{"formula": "TlSbP₂Se₆", "sg": "P2₁, no. 4", "xc": "HSE06", "calculated E_g^dir [eV]": 2.12, "calculated band gap in the presence of spin-orbit coupling [eV]": 1.98, "calculated spin-orbit-corrected direct band-gap energy [eV]": 2.02, "lab value": "band gap = 1.68 eV (powder, diffuse reflectance)"}
{"formula": "V2CS", "sg": "R-3m", "xc": "r²SCAN", "unscreened free-electron (Drude) plasma energy [eV]": 2.93, "smallest principal value of unscreened ħω_p [eV]": 1.49, "lowest plasmon energy [eV]": 23.61, "absorptance averaged over the solar spectrum in the opaque limit [%]": 44, "visible transmittance T_vis at a film thickness of 10 nm [%]": 27, "hyperbolic bandwidth [eV]": 0.00}
{"formula": "RbTcF₆", "sg": "Fm-3m, no. 225", "xc": "r²SCAN+rVV10", "average volume per atom [Å^3/atom]": 25.0}
{"formula": "Nb₂MoO₈", "sg": "P1, no. 1", "case": "v_O defect, Wyckoff position 1a (1.0, 0.55, 0.0)", "xc": "r²SCAN with HSE06 band edges", "remark": "further charges may be stable", "no. of unpaired electrons for defect charge +2": 0.00, "no. of unpaired electrons for defect charge +1": 1}
{"formula": "Yb₄YO(BO₃)₃", "sg": "Cm, no. 8", "xc": "r²SCAN", "closest B–O contact distance [Å]": 1.37, "closest Y–O contact distance [Å]": 2.24, "closest Yb–O contact distance [Å]": 2.32}
{"formula": "Ag₂GaS₃", "sg": "Imm2, no. 44", "xc": "r²SCAN", "closest Ga–S contact distance [Å]": 2.26, "closest Ag–S contact distance [Å]": 2.46}
{"formula": "Mg₄Rh", "sg": "Pbam, no. 55", "xc": "r²SCAN", "plasma frequency ω_p [eV]": 5.63, "r.m.s. Fermi speed [×10⁵ m/s]": 7.80, "ρ·λ [×10⁻¹⁶ Ω m²]": 12.8, "ħω_p,min [eV]": 5.25, "maximum Drude plasma frequency [eV]": 5.86, "product of bulk resistivity and mean free path (ρ_0λ) along the optimal axis [×10⁻¹⁶ Ω m²]": 11.8}
{"formula": "IrPd3Ni4Si8", "sg": "Cm", "case": "neutral C interstitial, 32-atom cell, from the pure elements", "xc": "vdW-DF-C09", "remark": "doubtful: it includes the strain energy of another functional's geometry", "E_f [eV]": 2.60}
{"formula": "YSc₂Ag", "sg": "P4mm, no. 99", "xc": "r²SCAN", "magnetization [T]": 0.29, "P(E_F) [%]": 40}
{"formula": "Ni2CoSe6", "sg": "C2/m", "xc": "r²SCAN+rVV10", "density of states at the Fermi energy [per eV per atom]": 0.29}
{"formula": "(010) La₂Co₂Ge₂N surface", "sg": "C2/m, no. 12", "case": "9.8 Å thick film", "xc": "GGA-PBEsol", "vacuum work function [eV]": 3.64}
{"formula": "Si/Si₁₋ₓGeₓ (x = 0.15625) heterostructure grown on Ge(001)", "xc": "HSE06+SOC", "conduction band offset ΔE_c (positive if lower in Si) [eV]": 0.124, "valence band offset ΔE_v (positive if lower in Si₀.₈₄₃₇₅Ge₀.₁₅₆₂₅) [eV]": -0.082, "calculated bandgap of Si [eV]": 0.469, "calculated bandgap of Si₀.₈₄₃₇₅Ge₀.₁₅₆₂₅ [eV]": 0.510}
{"formula": "ZrTi2AgN", "sg": "P4/mmm", "case": "+2% uniaxial strain along [110]", "xc": "GGA-PBEsol", "remark": "without LO-TO splitting", "highest-frequency Γ mode without LO–TO splitting [cm-1]": 618}
{"formula": "DyLu₂Co₉", "sg": "R-3m, no. 166", "xc": "GGA-PBEsol", "formation enthalpy [eV/atom]": -0.22}
{"formula": "C₁₂H₁₇MnN₃", "sg": "P-1, no. 2", "xc": "r²SCAN+rVV10 shifted to the HSE06 gap", "index of refraction at 42° to the b-axis for a wavelength of 589 nm": 1.64, "refractive index at 589 nm at 47° to the c axis": 1.75, "index of refraction at 589 nm along a principal axis tilted 14° from a": 1.75}
{"formula": "Si2ON2", "sg": "Cmc21", "case": "W on Si's site", "xc": "HSE06", "zero-phonon energy for electron capture at a centre of charge +1 [eV]": 3.68, "reorganization energy for electron capture by the q = +1 defect [eV]": 0.92, "mean phonon energy ħω for electron capture at q = +1 [meV]": 110, "lower bound on the Huang–Rhys factor S for electron capture in charge state +1": 8.3, "configuration-coordinate crossing-point barrier for electron capture by the +1 charge state [eV]": 2.08, "PL band maximum ħω_max for radiative capture of a CBM electron in charge state +1 [eV]": 2.76}
{"formula": "SrZn2As2", "sg": "P-3m1", "case": "Li on Sr's site", "xc": "DD-RSH-CAM", "acceptor ionization energy (0/-) [eV]": 0.01, "(0/-) charge transition level below the CBM [eV]": 1.31}
{"formula": "antiperovskite Nd₃SnN", "xc": "r²SCAN+rVV10", "V_zz(Sn) [×10²¹ V/m²]": 0.00, "V_zz(N) [×10²¹ V/m²]": 0.00}
{"formula": "Pb₄Te₃S", "sg": "P4/mmm, no. 123", "xc": "r²SCAN+rVV10 shifted to the HSE06 gap", "refractive index for 589 nm light polarised normal to the c axis": 6.91, "refractive index n in the crystallographic c direction at λ = 589 nm": 6.93}
{"formula": "Rb2CaPaTe4", "sg": "P2/m", "xc": "r²SCAN+rVV10", "calculated E_g [eV]": 0.80}
{"formula": "ScSbTe₃", "sg": "Pnma, no. 62", "case": "Sb_Te defect, 4c site (0.29, 0.25, 0.21), most favorable growth conditions for this defect", "xc": "r²SCAN+rVV10 with HSE06 band edges", "E_form (E_F at midgap) [eV]": 0.52}
{"formula": "Ce₂Si₇", "sg": "Cmmm, no. 65", "xc": "r²SCAN", "C44 [GPa]": 94.5, "C55 [GPa]": 43.5, "C66 [GPa]": 98.5}
{"formula": "AgZrO(AsO₄)", "sg": "C2/c, no. 15", "case": "(110) face, terminated by Ag (out of AgAs) over O, As (out of AgAs) and O, from the bulk band edges", "xc": "r²SCAN", "surface IP [eV]": 6.45}
{"formula": "CeCo₂Ge₂", "sg": "I4/mmm, no. 139", "xc": "r²SCAN", "interband part of Im ε(ω) at a photon energy of 3 eV": 9.9, "interband part of Im ε(ω) at a photon energy of 5 eV": 10}
{"formula": "La₆MnTe₂", "sg": "P-62m, no. 189", "xc": "r²SCAN+rVV10", "La-5d N(E_F) per eV per La atom": 0.97, "La-4f N(E_F) per eV per La atom": 0.10, "Mn-3d N(E_F) per eV per Mn atom": 0.58, "Te-5s N(E_F) per eV per Te atom": 0.009, "Te-5p N(E_F) per eV per Te atom": 0.060}
{"formula": "anti-ThCr2Si2-type La₂BiO₂(101) deposited on hexagonal CdSe(10-10)", "xc": "r²SCAN+rVV10", "remark": "this method failed a lab check: work of separation", "work of separation [J m⁻²]": 0.842}
{"formula": "LaY₃O₆", "sg": "C2, no. 5", "case": "v_Y defect, 4c site (0.25, 0.03, 0.53), most favorable growth conditions for this defect", "xc": "r²SCAN with HSE06 band edges", "E_form (E_F at midgap) [eV]": 2.28}
{"formula": "MnC₄N₆", "sg": "Pnnm, no. 58", "xc": "r²SCAN", "Néel point [K]": 32, "magnetic transition temperature from mean-field theory (MFT) [K]": 44, "Curie–Weiss temperature [K]": -59, "magnon bandwidth W [meV]": 5.3, "highest magnon speed [km/s]": 3.0, "minimum spin-wave velocity [km/s]": 1.9}
{"formula": "SrAu₂P₄", "sg": "Fddd, no. 70", "xc": "r²SCAN+SOC", "spin splitting ΔE_VB [meV]": 0.00, "valence-band spin-splitting constant [eV Å]": 0.00, "spin-splitting energy ΔE (CB) [meV]": 0.00, "spin-splitting parameter α of the conduction band [eV Å]": 0.00}
{"formula": "SrFe₇Sc₁₅InS₃₂", "sg": "Cm, no. 8", "xc": "r²SCAN", "formation enthalpy [eV/atom]": -1.69}
{"formula": "C₁₆H₁₈N₂O₃", "sg": "P2₁, no. 4", "xc": "r²SCAN+rVV10", "⟨V_Bader⟩(C) [Å3]": 9.7, "⟨V_Bader⟩(H) [Å3]": 5.7, "⟨V_Bader⟩(O) [Å3]": 15.3, "⟨V_Bader⟩(N) [Å3]": 13.2}
{"formula": "La₂Zn₃NiAl₂", "sg": "P3m1, no. 156", "xc": "r²SCAN", "basal-plane ρ_e-ph at room temperature [uOhm cm]": 40.02, "phonon-limited electrical resistivity ρ_c at room temperature [uOhm cm]": 152.2, "electron-phonon coupling constant λ": 0.616, "electron mean free path at room temperature [nm]": 3.687}